First-principles data

Crystal & Symmetry & Case & measured & Method & Remark & Result \\
\hline
Fe2 Nb1 V1 & P4/mmm & (110) surface plane, 3.9 Å film & - & PBEsol+DMFT & - & electronic heat capacity coefficient 27.212 mJ/(mol K²) \\
Ag4 Au1 La1 & F-43m & - & - & r2SCAN & - & energy above hull (E_hull) 44 meV per atom; cohesion energy 3.41 eV per atom; density of states at the Fermi level 0.42 per eV per atom; γ_bare 6.00 mJ/(mol K²); ρ_calc 10.51 g/cm^3; formation energy E_f calculated with spin–orbit coupling (SOC) -0.276 eV per atom \\
Ca2Pd3CuAs4 & P-4m2 & - & - & r2SCAN & - & energy above hull (E_hull) 50 meV per atom; cohesion energy 3.91 eV per atom; density of states at the Fermi level 0.31 per eV per atom; γ_bare 7.3 mJ/(mol K²); ρ_calc 6.73 g/cm^3 \\
Ag1 Ni4 S8 & F-43m & (001) surface plane, 9.6 Å film & - & PBEsol+DMFT & - & electronic heat capacity coefficient 19.29 mJ/(mol K²) \\
arsenopyrite (FeAsS) & - & - & linear thermal expansion coefficient 10.3 10⁻⁶/K (300 to 673 K, in situ synchrotron X-ray diffraction), heat capacity 68.43 J/(mol K) (298.15 K, calorimetry from 5 K to above 600 K), standard entropy 68.5 J/(mol K) (arsenopyrite, 298 K) & PBEsol & - & lowest zone-center optical phonon frequency (negative if imaginary) 142.8 1/cm; αV/3 (300 K) 7.144 ppm/°C; macroscopic Grüneisen parameter at 300 K 1.398; constant-pressure heat capacity at 300 K 63.78 J/(mol K); standard entropy at 298.15 K 61.14 J/(mol K) \\
YSc2Rh9 & R-3m & - & - & r2SCAN & - & energy above hull (E_hull) 67 meV per atom; cohesion energy 5.66 eV per atom; density of states at the Fermi level 0.91 per eV per atom; γ_bare 25.6 mJ/(mol K²); ρ_calc 9.34 g/cm^3 \\
Al1 Cu4 Ti2 W1 & P2_1/m & (001) surface plane, 11.3 Å film & - & PBEsol+DMFT & - & electronic heat capacity coefficient 21.984 mJ/(mol K²) \\
Bi3 Cs4 Tl1 & Pmm2 & - & - & r2SCAN+rVV10 & - & energy above hull (E_hull) 40 meV per atom; cohesion energy 2.10 eV per atom; density of states at the Fermi level 0.22 per eV per atom; γ_bare 4.08 mJ/(mol K²); ρ_calc 5.65 g/cm^3; formation energy E_f calculated with spin–orbit coupling (SOC) -0.490 eV per atom \\
B3 V1 & R-3m & - & - & PBEsol+DMFT & - & electronic heat capacity coefficient 1.460 mJ/(mol K²) \\
Ba2 Cu1 Ga3 Pd4 & P-4m2 & - & - & r2SCAN & - & energy above hull (E_hull) 74 meV per atom; cohesion energy 3.89 eV per atom; density of states at the Fermi level 0.49 per eV per atom; γ_bare 11.5 mJ/(mol K²); ρ_calc 7.74 g/cm^3 \\
Co9 Cr2 Ti1 & R3m & - & - & r2SCAN & - & energy above hull (E_hull) 123 meV per atom; cohesion energy 4.46 eV per atom; density of states at the Fermi level 0.78 per eV per atom; γ_bare 22.2 mJ/(mol K²); ρ_calc 8.44 g/cm^3 \\
Fe1 Ni1 Rh2 & I4/mmm & - & - & r2SCAN & - & energy above hull (E_hull) 52 meV per atom; cohesion energy 5.13 eV per atom; density of states at the Fermi level 0.62 per eV per atom; γ_bare 5.84 mJ/(mol K²); ρ_calc 10.47 g/cm^3 \\
Ga1 Sc3 & Immm & - & - & r2SCAN & - & energy above hull (E_hull) 50 meV per atom; cohesion energy 4.09 eV per atom; density of states at the Fermi level 0.86 per eV per atom; γ_bare 8.08 mJ/(mol K²); ρ_calc 3.93 g/cm^3 \\
VCuAl & P4/nmm & (001) surface, 8.4 Å film & - & PBEsol+DMFT & - & electronic heat capacity coefficient 5.211 mJ/(mol K²) \\
LaPd2Pt2Ag & Imm2 & - & - & PBEsol+DMFT & - & electronic heat capacity coefficient 13.596 mJ/(mol K²) \\
Cu3 Ni2 Pd1 & R-3m & - & - & r2SCAN & - & energy above hull (E_hull) 79 meV per atom; cohesion energy 4.17 eV per atom; density of states at the Fermi level 0.69 per eV per atom; γ_bare 9.72 mJ/(mol K²); ρ_calc 9.74 g/cm^3 \\
Bi2 La6 Rh1 & P-62m & - & - & r2SCAN+rVV10 & - & energy above hull (E_hull) 41 meV per atom; cohesion energy 4.81 eV per atom; density of states at the Fermi level 0.83 per eV per atom; γ_bare 17.73 mJ/(mol K²); ρ_calc 7.82 g/cm^3; formation energy E_f calculated with spin–orbit coupling (SOC) -0.771 eV per atom \\
Zr5Ga6 & Cmmm & - & - & r2SCAN & - & energy above hull (E_hull) 22 meV per atom; cohesion energy 4.82 eV per atom; density of states at the Fermi level 0.51 per eV per atom; γ_bare 13.2 mJ/(mol K²); ρ_calc 6.99 g/cm^3 \\
Ge2 Ir1 Mo2 Ni1 & P-4m2 & - & - & PBEsol+DMFT & - & electronic heat capacity coefficient 22.944 mJ/(mol K²) \\
CaZn11Si & C2/m & - & - & r2SCAN & - & energy above hull (E_hull) 102 meV per atom; cohesion energy 1.86 eV per atom; density of states at the Fermi level 0.21 per eV per atom; γ_bare 6.5 mJ/(mol K²); ρ_calc 6.53 g/cm^3 \\
Ni5Pt7 & Pm & - & - & r2SCAN & - & energy above hull (E_hull) 48 meV per atom; cohesion energy 5.33 eV per atom; density of states at the Fermi level 0.79 per eV per atom; γ_bare 22.3 mJ/(mol K²); ρ_calc 16.81 g/cm^3; formation energy E_f calculated with spin–orbit coupling (SOC) -0.070 eV per atom \\
a-Sn0.59Al0.25Ga0.16Ox & - & - & - & r2SCAN+rVV10 & a learned potential made the glass & vibrational entropy S_vib at 300 K 2.15 k_B per atom; zero-point energy 74.3 meV per atom \\
Nb3As2 & P4/m & - & - & PBEsol+DMFT & - & electronic heat capacity coefficient 9.380 mJ/(mol K²) \\
Al1 Ba2 Mg1 & Imm2 & - & - & r2SCAN & - & energy above hull (E_hull) 77 meV per atom; cohesion energy 2.43 eV per atom; density of states at the Fermi level 0.52 per eV per atom; γ_bare 4.96 mJ/(mol K²); ρ_calc 3.63 g/cm^3 \\